Calculated properties

Sr2CrN3 (space group P-1, triclinic)
functional: r2SCAN meta-GGA
isochoric heat capacity (50 K): 24.0 J/(mol K)
isochoric heat capacity (100 K): 58.2 J/(mol K)
isochoric heat capacity (200 K): 96.6 J/(mol K)
isochoric heat capacity (298 K): 116.4 J/(mol K)
isochoric heat capacity (600 K): 138.6 J/(mol K)
isochoric heat capacity (1000 K): 145.2 J/(mol K)

Na2Ca2(CO3)3 (space group Amm2, orthorhombic)
functional: r2SCAN meta-GGA
isochoric heat capacity (50 K): 43 J/(mol K)
isochoric heat capacity (100 K): 133 J/(mol K)
isochoric heat capacity (200 K): 219 J/(mol K)
isochoric heat capacity (298 K): 262 J/(mol K)
isochoric heat capacity (600 K): 334 J/(mol K)
isochoric heat capacity (1000 K): 370 J/(mol K)

BaAuF6 (space group P-1)
functional: r2SCAN meta-GGA
isochoric heat capacity (50 K): 48.8 J/(mol K)
isochoric heat capacity (100 K): 100.0 J/(mol K)
isochoric heat capacity (200 K): 152.0 J/(mol K)
isochoric heat capacity (298 K): 172.8 J/(mol K)
isochoric heat capacity (600 K): 192.0 J/(mol K)
isochoric heat capacity (1000 K): 196.8 J/(mol K)

RuO(PO4) (space group C2/c, monoclinic)
functional: r2SCAN meta-GGA
isochoric heat capacity (50 K): 12.6 J/(mol K)
isochoric heat capacity (100 K): 39.9 J/(mol K)
isochoric heat capacity (200 K): 86.1 J/(mol K)
isochoric heat capacity (298 K): 114.1 J/(mol K)
isochoric heat capacity (600 K): 151.9 J/(mol K)
isochoric heat capacity (1000 K): 165.2 J/(mol K)

Tb3Mn3Ga2Si (space group P-62m, hexagonal)
functional: r2SCAN meta-GGA
isochoric heat capacity (50 K): 76.5 J/(mol K)
isochoric heat capacity (100 K): 157.5 J/(mol K)
isochoric heat capacity (200 K): 203.4 J/(mol K)
isochoric heat capacity (298 K): 214.2 J/(mol K)
isochoric heat capacity (600 K): 222.3 J/(mol K)
isochoric heat capacity (1000 K): 223.2 J/(mol K)

Ra2MgCl6 (space group P2_1/c, monoclinic)
functional: r²SCAN+rVV10
isochoric heat capacity (50 K): 87.3 J/(mol K)
isochoric heat capacity (100 K): 154.8 J/(mol K)
isochoric heat capacity (200 K): 200.7 J/(mol K)
isochoric heat capacity (298 K): 212.4 J/(mol K)
isochoric heat capacity (600 K): 221.4 J/(mol K)
isochoric heat capacity (1000 K): 223.2 J/(mol K)

NaInSe2 (space group R-3m, rhombohedral)
functional: r2SCAN meta-GGA
isochoric heat capacity (50 K): 40.0 J/(mol K)
isochoric heat capacity (100 K): 75.2 J/(mol K)
isochoric heat capacity (200 K): 92.8 J/(mol K)
isochoric heat capacity (298 K): 96.4 J/(mol K)
isochoric heat capacity (600 K): 98.8 J/(mol K)
isochoric heat capacity (1000 K): 99.6 J/(mol K)

ZnBeSe2 (space group Pna2_1, orthorhombic)
functional: r2SCAN meta-GGA
isochoric heat capacity (50 K): 23.6 J/(mol K)
isochoric heat capacity (100 K): 51.2 J/(mol K)
isochoric heat capacity (200 K): 76.8 J/(mol K)
isochoric heat capacity (298 K): 87.2 J/(mol K)
isochoric heat capacity (600 K): 96.4 J/(mol K)
isochoric heat capacity (1000 K): 98.4 J/(mol K)

In2GaVO6 (space group R3)
functional: r²SCAN+U
isochoric heat capacity (50 K): 24 J/(mol K)
isochoric heat capacity (100 K): 74 J/(mol K)
isochoric heat capacity (200 K): 153 J/(mol K)
isochoric heat capacity (298 K): 194 J/(mol K)
isochoric heat capacity (600 K): 233 J/(mol K)
isochoric heat capacity (1000 K): 243 J/(mol K)

Hf3SnO8 (space group P2, monoclinic)
functional: r2SCAN meta-GGA
isochoric heat capacity (50 K): 35 J/(mol K)
isochoric heat capacity (100 K): 92 J/(mol K)
isochoric heat capacity (200 K): 180 J/(mol K)
isochoric heat capacity (298 K): 228 J/(mol K)
isochoric heat capacity (600 K): 277 J/(mol K)
isochoric heat capacity (1000 K): 290 J/(mol K)

LuZnPO (space group R-3m)
functional: r2SCAN meta-GGA
isochoric heat capacity (50 K): 22.4 J/(mol K)
isochoric heat capacity (100 K): 48.0 J/(mol K)
isochoric heat capacity (200 K): 76.0 J/(mol K)
isochoric heat capacity (298 K): 87.2 J/(mol K)
isochoric heat capacity (600 K): 96.4 J/(mol K)
isochoric heat capacity (1000 K): 98.4 J/(mol K)

rock-salt MgS
functional: r2SCAN meta-GGA
isochoric heat capacity (50 K): 5.6 J/(mol K)
isochoric heat capacity (100 K): 22.8 J/(mol K)
isochoric heat capacity (200 K): 39.8 J/(mol K)
isochoric heat capacity (298 K): 44.8 J/(mol K)
isochoric heat capacity (600 K): 48.6 J/(mol K)
isochoric heat capacity (1000 K): 49.4 J/(mol K)
experiment: heat capacity = 45.6 J/(mol K) (298.15 K, evaluated compilation)

SrAsF5 (space group Pbcm)
functional: r2SCAN meta-GGA
isochoric heat capacity (50 K): 39.9 J/(mol K)
isochoric heat capacity (100 K): 84.7 J/(mol K)
isochoric heat capacity (200 K): 133.0 J/(mol K)
isochoric heat capacity (298 K): 151.9 J/(mol K)
isochoric heat capacity (600 K): 168.0 J/(mol K)
isochoric heat capacity (1000 K): 172.2 J/(mol K)

Li2C2O2N8·4H2O (space group P-1, triclinic)
functional: r²SCAN+rVV10
isochoric heat capacity (50 K): 47 J/(mol K)
isochoric heat capacity (100 K): 125 J/(mol K)
isochoric heat capacity (200 K): 239 J/(mol K)
isochoric heat capacity (298 K): 317 J/(mol K)
isochoric heat capacity (600 K): 458 J/(mol K)
isochoric heat capacity (1000 K): 536 J/(mol K)

BaGeV2O8 (space group P-3, trigonal)
functional: r2SCAN meta-GGA
isochoric heat capacity (50 K): 42 J/(mol K)
isochoric heat capacity (100 K): 98 J/(mol K)
isochoric heat capacity (200 K): 175 J/(mol K)
isochoric heat capacity (298 K): 217 J/(mol K)
isochoric heat capacity (600 K): 270 J/(mol K)
isochoric heat capacity (1000 K): 288 J/(mol K)

MgSnTeO6 (space group P321)
functional: r2SCAN meta-GGA
isochoric heat capacity (50 K): 16.2 J/(mol K)
isochoric heat capacity (100 K): 54.0 J/(mol K)
isochoric heat capacity (200 K): 121.5 J/(mol K)
isochoric heat capacity (298 K): 161.1 J/(mol K)
isochoric heat capacity (600 K): 204.3 J/(mol K)
isochoric heat capacity (1000 K): 216.9 J/(mol K)